Calculated properties

Task: estimate the r2SCAN+rVV10 result for the (010) surface of Cu2CdSiSeS3 (Cm).
Answer: surface energy γ 0.8 J/m²

Q: What does r2SCAN+rVV10 give for C₁₀H₂₂PPt (P1̄)?
A: The electron effective mass for density of states calculations is 7.4 mₑ, the effective density of states for electrons at T = 300 K is 5.1e+20 per cm³, the energy distance from the lowest conduction band to the next is 0.54 eV, the mh* is 45 mₑ, the valence band DOS mass is 18 mₑ and the valence band effective density of states Nv at 300 K is 1.9e+21 per cm³.

Q: What does DFT (r2SCAN) give for Ag1 Ca1 Se2 (P4/mmm)?
A: The B0 is 59 GPa.

Q: What does DFT (r2SCAN) give for Fe2 Pd6 Pt1 (P2₁/c)?
A: The volume is 15 Å3/atom.

Q: What does DFT (r2SCAN) give for Ag1 Br3 I1 Li3 (Cm)?
A: The theoretical density is 3.680 g/cm^3, the average nearest-neighbour interatomic distance is 2.584 Å, the length of lattice vector a is 8.614 Å, the unit-cell edge length b is 8.607 Å, the c is 7.402 Å and the lattice angle β of the conventional cell is 125.5 degrees.

Task: estimate the r2SCAN+rVV10 result for MgAg (100) (Pm3̄m) covered by PaAs (100) (Fm3̄m).
Answer: separation work 1.58 J/m², closest atomic contact across the interface 2.57 Å and contact potential difference Φ(PaAs) − Φ(MgAg) -0.97 eV

Q: What does DFT (r2SCAN) give for Pr4NS3Cl3 (P63mc) (at 300 K)?
A: The lattice thermal conductivity κL of an individual 100 nm crystallite along the a axis is 0.48 W/m-K, the κL ∥ b (within one 100 nm grain) is 0.48 W/m-K and the c-axis κph within one 100 nm crystallite is 0.73 W/m-K.

Task: estimate the DFT (r2SCAN) result for the (010) facet of O6 Ti2 Zr1 (Cm) (O6 Ti2 Zr1 termination above O6 Ti2 Zr1, from the bulk band edges).
Answer: conduction band minimum below the vacuum level 3.6 eV

Task: estimate the r2SCAN+rVV10 result for In1 Na1 P2 Rb2 (Ibam).
Answer: average QTAIM charge of Rb 0.74 e, average QTAIM charge of Na 0.80 e, average QTAIM charge of In 0.77 e and average QTAIM charge of P -1.52 e

Task: estimate the r2SCAN+rVV10 shifted to the HSE06 gap result for Rb3KTl2I6 (C2/m).
Answer: direct absorption edge (α = 1 μm⁻¹) 4.31 eV, calculated absorption edge offset above Eg 0.11 eV, direct absorption edge (α = 10 μm⁻¹) 4.66 eV, direct-transition absorption coefficient α(589 nm) 0.00 per μm and maximum theoretical PV efficiency for a 0.5-micrometer-thick absorber (direct absorption only) 0.0 %

Task: estimate the hybrid DFT (HSE06) result for a neutral Nb vacancy in NbWO4 (I41md) (36-atom cell).
Answer: D(E) averaged from about 0.4 eV below to about 0.4 eV above EF 0.222 states/eV per atom

Q: What does r2SCAN+U+rVV10 give for Co3 Mn1 O8 (R3̄m)?
A: The shortest Co–O distance is 1.87 Å and the shortest Mn–O distance is 1.89 Å.

Experiment gives Ni3Al (Pm-3m) a C44 of 125.8 GPa (cubic L12, single crystal).
Task: estimate the AM05 result for γ′-Ni3Al (Pm-3m).
Answer: elastic constant C33 276 GPa, elastic constant C44 148 GPa and elastic constant C66 148 GPa

Task: estimate the DFT (r2SCAN) result for In1 N1 Th2 (P4/nmm).
Answer: net magnetization 0.0 μ_B/atom

Task: estimate the DFT (r2SCAN) result for Au1 Ga3 Nd1 (I4mm) (remark: 4f moments left out).
Answer: net magnetization 0.0 μ_B/atom

Q: What does HSE12s give for vulcanite cupric telluride (Pmmn)?
A: The average band velocity magnitude at EF is 8.824 10⁵ m/s.

Task: estimate the DFT (r2SCAN) result for Cd2 Na1 Pt1 (Fm3̄m).
Answer: calculated bandgap energy 0.0 eV

Q: What does r2SCAN+rVV10 give for Al1 La2 O1 Sr1 (P4/mmm)?
A: The Sr 4d partial density of states at the Fermi level per eV per Sr atom is 0.35, the La 5d partial density of states at the Fermi level per eV per La atom is 0.69, the La 4f partial density of states at the Fermi level per eV per La atom is 0.068, the Al 3p partial density of states at the Fermi level per eV per Al atom is 0.045 and the O 2p partial density of states at the Fermi level per eV per O atom is 0.013.

Task: estimate the r2SCAN+rVV10 result for Ag3 Ge1 Te4 (I4̄2m).
Answer: Bader volume averaged over Ag sites 24.7 Å3, Bader volume averaged over Ge sites 21.1 Å3 and Bader volume averaged over Te sites 37.2 Å3

Task: estimate the r2SCAN+U result for Mn1 O6 Si2 Zn1 (P2₁/c).
Answer: volume 11 Å3/atom

Task: estimate the MACE-MPA-0 (machine-learned potential) result for Mg1 O1 Sc2 Sn1 (P4/mmm).
Answer: volume 20 Å3/atom

Q: What does r2SCAN+SOC give for the (110) facet of Pd4 Ru1 Sc5 (P4/mmm) (9.1 Å film)?
A: The calculated bandgap energy is 0.0 eV.

Task: estimate the DFT (r2SCAN) result for HfPt5Au2 (I4/mmm).
Answer: C11 283 GPa, C12 171 GPa, C13 191 GPa, C33 259 GPa, C44 76.4 GPa and C66 83.1 GPa

Task: estimate the DFT (r2SCAN) result for ordered Y₂ZnGa₀.₅Al₀.₅ (R3̄m).
Answer: ΔEf -0.5 eV per atom

Task: estimate the HSE06 with spin–orbit coupling result for holes in K(HF)(H2PO4) (P21/c) (remark: The holes are so heavy that they may hop rather than move in bands, which the calculation assumes).
Answer: maximum S²σ/τ at 600 K 6.9 ×10¹⁰ W/(m K² s) and maximum S²σ/τ at 900 K 6.7 ×10¹⁰ W/(m K² s)

Q: What does DFT (r2SCAN) give for Ga2 Hf3 Sb1 (Pbcm)?
A: The Bader volume averaged over Hf sites is 15.8 Å3, the Bader volume averaged over Ga sites is 19.7 Å3 and the Bader volume averaged over Sb sites is 27.8 Å3.

Task: estimate the r2SCAN+rVV10 result for Na1 Sb1 Sr2 Te1 (P4/nmm).
Answer: G-modulus 22 GPa and modulus of elasticity in tension 55 GPa

Task: estimate the DFT (PBEsol) result for Be4 Na1 P3 (R3̄m).
Answer: lowest optical phonon frequency at Γ (imaginary shown as negative) 102.5 cm⁻¹, κl,avg (300 K) 8.254 W/m-K, κL (⊥ c, 300 K) 10.77 W/m-K, c-axis lattice thermal conductivity at 300 K 3.232 W/m-K and isotropic average of the lattice thermal conductivity tensor at 300 K in the absence of isotopic disorder 8.254 W/m-K

Q: What does DFT (LDA) give for In3 Mg1 Sc5 (P6₃/mcm) (compare: elements)?
A: The DFT-LDA bandgap Eg is 0.00 eV.

Experiment gives CaMgSi2O6 (C2/c) a volume of 10.98 Å³/atom (diffraction).
Q: What does hybrid DFT (HSE06) give for diopside (calcium magnesium disilicate)?
A: The volume is 11 Å3/atom.

Task: estimate the DFT (r2SCAN) result for Al2 Ru2 Sc1 (P4/mbm).
Answer: ΔEf -0.6 eV per atom

Q: What does r2SCAN+rVV10 give for scandium trichloride (R3̄)?
A: The ratio of bulk to shear moduli (K/G) is 1.77, the longitudinal speed of sound is 3.51 km/s, the transverse elastic wave velocity vt is 1.99 km/s, the Debye sound velocity vD is 2.21 km/s, the Debye characteristic temperature is 224 K and the κL,min is 0.48 W/m-K.